Benchmark for Mg3Si4O10(OH)2 (P-1)

Density. Calculations give 2.76 g/cm³ with DFT (r2SCAN) and 2.84 g/cm³ with r²SCAN+rVV10. In the lab it is 2.7 g/cm³ (talc, from specific gravity).

Static dielectric constant. Calculations give 5.29 with r²SCAN and r²SCAN+rVV10. Experiment gives 8.9 (talc, single crystal, 298 K, along optic axis), 5.3 (powder, immersion method), 9.41 (talc, natural mineral) and 5 (talc, microwave or radio frequency).